Calculated properties

Calculations on BaAuAl₂Ge [I4mm] with DFT-PBE yield a calculated density of 6.71 g/cm³, a signed distance to the hull of all other phases (positive above) of -33 meV per atom, a cohesive energy of the solid of 3.67 eV per atom and an electronic DOS g(EF) of 0.30 per eV per atom.

With DFT-r2SCAN, we obtain for B2 LaMg a calculated density of 4.31 g/cm³, a signed distance to the hull of all other phases (positive above) of -8 meV per atom, a cohesive energy of the solid of 2.95 eV per atom and an electronic DOS g(EF) of 1.06 per eV per atom.

With HSE06@PBE, we obtain for a sheet of WMoS4 [Pm] (2 layers) (remark: doubtful) a valence band maximum below the vacuum level of 5.55 eV.

Calculations on NaLi₂Rh₃O₆ [C2/m] with rSCAN (remark: doubtful: it includes the strain energy of another functional's geometry) yield a formation enthalpy of -1.43 eV per atom.

With DFT-r2SCAN, we obtain for TlPaO3 [Pm-3m] a calculated density of 9.57 g/cm³ and a cohesive energy of the solid of 6.34 eV per atom.

With r²SCAN+rVV10, we obtain for LiBaBr₃ [Ama2] a calculated density of 4.43 g/cm³, a signed distance to the hull of all other phases (positive above) of 21 meV per atom and a cohesive energy of the solid of 3.87 eV per atom.

Calculations on Sr₂CrSbO₆ [C2/m] with r²SCAN+rVV10 yield a formation enthalpy of -2.64 eV per atom.

Calculations on full-Heusler ScAu₂Al with DFT-PBEsol yield a bulk modulus of 132 GPa.

Calculations on L12 Ag₃In (biaxially strained by -1.5% in the (001) plane, cell otherwise fixed) with DFT-PBEsol yield a ⟨dNN⟩ of 2.883 angstrom, a min. In–1NN distance of 2.883 angstrom and a distance from indium to the furthest atom in its first coordination sphere of 2.906 angstrom.

Calculations on PbGe₂S₃ [Ama2] with vdW-DF3-opt2 yield an average volume per atom of 22.6 Å³ per atom.

With DFT-r2SCAN, we obtain for LuScO₂Cl₂ [P2/m] an average volume per atom of 17.9 Å³ per atom.

Calculations on CsLi₃S₂ [C2/m] with r²SCAN+rVV10 yield a computed E_gap of 3.83 eV.

Calculations on HfPd2CdSb2 [I-42d] with DFT-r2SCAN yield a calculated density of 9.56 g/cm³, a cohesive energy of the solid of 4.05 eV per atom and an electronic DOS g(EF) of 0.029 per eV per atom.

Calculations on ZrNbSi [P3m1] with DFT-r2SCAN yield an elastic stiffness coefficient c13 of 92.98 GPa, an elastic stiffness coefficient c33 of 222.3 GPa, an elastic stiffness coefficient c44 of 57.79 GPa, a free-carrier plasma energy averaged over all directions of 4.427 eV, a free-carrier plasma energy in the ab plane of 4.909 eV and a bare c-axis plasma frequency ωp,c of 3.255 eV.

Calculations on Mg₅PbBi₂ [P3̄m1] (compare: mixture) with RPBE yield a GGA-RPBE atomic volume of 29.85 Å³ per atom and a formation energy computed using the RPBE functional of -0.128 eV per atom.

With DFT-PBEsol, we obtain for zinc-blende InSb [F-43m] a lattice parameter a of 6.522 angstrom, a calculated density of 5.665 g/cm³, a ⟨dNN⟩ of 2.824 angstrom, a min. Sb–1NN distance of 2.824 angstrom and a distance from antimony to the furthest atom in its first coordination sphere of 2.824 angstrom. When it is measured, a = 6.48 Å (300 K) and the density is 5.78 g/cm³ (300 K).

Calculations on Rb₂VBr₄F₂ [I4/mmm] with r²SCAN+U+rVV10 yield a calculated density of 3.80 g/cm³ and a signed distance to the hull of all other phases (positive above) of 17 meV per atom.

With DFT-PBE, we obtain for ThTc₂ [R3̄m] a magnetic moment per atom of 0.00 μB/atom.

Calculations on TeSe2 [P2] with r²SCAN+D3 yield a formation enthalpy of 0.03 eV per atom.

Calculations on BaCo₄Se₄ [I4/m] (double counting: fixed, kelvin: 600) with PBEsol+DMFT at 600 K with a fixed double counting yield a minimum of the magnetic-ion character at the VBM and at the CBM (DMFT, 0 if gapless or if the gap is set by a wide band) of 0.0 %.

Calculations on NiCu₂Al [F4̄3m] with DFT (LDA) yield a DOS within ~0.2 eV of EF of 0.390 states/eV per atom and a Fermi velocity averaged over the Fermi surface of 8.320 10⁵ m/s.

With a learned potential, quasi-harmonic to first order, on a structure that the potential relaxed and DFT didn't, we obtain for LaMgAl2 [Cmcm] a MLIP-predicted CLTE at T = 300 K, averaged over the three axes of 11.4 ×10⁻⁶ K⁻¹, a linear thermal expansivity α averaged over 300–1000 K with a machine-learned force field of 12.1 ×10⁻⁶ K⁻¹, a Grüneisen parameter γ at 300 K (MLIP) of 1.28, an αV KT (300 K, ML potential) of 2.01 MPa/K, an axial thermal expansivity along a at T = 300 K using a machine-learned force field of 13.1 ×10⁻⁶ K⁻¹ and a MLIP-predicted axial thermal expansion coefficient αb at 300 K of 10.1 ×10⁻⁶ K⁻¹.

Calculations on ZrTiO4 [Pmma] with DFT-PBEsol yield a lattice parameter a of 3.891 angstrom, a lattice constant b of 3.876 angstrom, a length of lattice vector c of 10.14 angstrom, a calculated density of 4.412 g/cm³, a ⟨dNN⟩ of 1.979 angstrom and a shortest interatomic distance of 1.935 angstrom. When ZrTiO4 (orthorhombic, Pbcn) is measured, the density is 5.15 g/cm³ (theoretical density from unit cell).

Calculations on CaPtH₆ [F4̄3m] with DFT-HSE06 yield a computed E_gap of 4.25 eV.

Calculations on ZrTiC [R3m] with WC yield a DOS within ~0.2 eV of EF of 0.564 states/eV per atom and a Fermi velocity averaged over the Fermi surface of 3.138 10⁵ m/s.

With DFT-r2SCAN, we obtain for zinc-blende magnesia an average volume per atom of 11.9 Å³ per atom. In experiments on MgO (Fm-3m), the volume is 9.34 Å³/atom (296 K, diffraction).

Calculations on Ba₂ZrTiO₆ [P4/mmm] (under an applied pressure of 6 GPa) with rev-vdW-DF2 yield an average volume per atom of 13.6 Å³ per atom.

With DFT-PBEsol, we obtain for ZrTaAl₂ [P4/mmm] (remark: without LO-TO splitting) a highest optical phonon frequency at Γ of 312 1/cm.

With DFT-r2SCAN, we obtain for AlB2-type scandium diboride [P6/mmm] an electron-phonon resistivity at 300 K of 8.7 μΩ-cm. Experiment gives it a resistivity of 15 μΩ cm (295 K).

Calculations on ArTl2F6 [Fm-3m] with DFT-r2SCAN yield a magnetic moment per atom of 0.00 μB/atom.

Calculations on TiNb2CN2 [P-6m2] with SevenNet-0 (machine-learned potential) yield a formation enthalpy of -0.87 eV per atom.

Calculations on Na₂BeH₄ [Fddd] with DFT-r2SCAN yield a calculated density of 1.26 g/cm³, a signed distance to the hull of all other phases (positive above) of 18 meV per atom and a cohesive energy of the solid of 2.47 eV per atom.